First-principles data

We ran r2SCAN meta-GGA on HgVAsO6 [P312] and found that its in-plane (ab) electron effective mass is 0.75 mₑ and its electron m* (∥ c) is 7.0 mₑ.
When ZrWN2 [Pnma] is calculated with r2SCAN meta-GGA, the crystallographic density Dx is 11.38 g/cm^3, the E_coh per atom is 6.99 eV per atom and the total DOS at the Fermi energy is 0.32 per eV per atom.
We ran r²SCAN+D4 on Cu2SiSe3 [Cmc2_1] and found that its heat of formation is -0.34 eV per atom.
When C6H5ClN2 [P-1] is calculated with r²SCAN+D3(BJ), the lattice parameter a is 6.341 angstrom, the unit-cell edge length b is 7.323 angstrom, the unit-cell parameter c is 8.124 angstrom, the crystallographic density Dx is 1.475 g/cm^3 and the mean NN distance is 1.171 angstrom. As measured, C6H5ClN2 (P-1) has a = 6.617, b = 7.655, c = 8.35 Å (single crystal, 123 K, single-crystal X-ray diffraction, on the paper's own axes).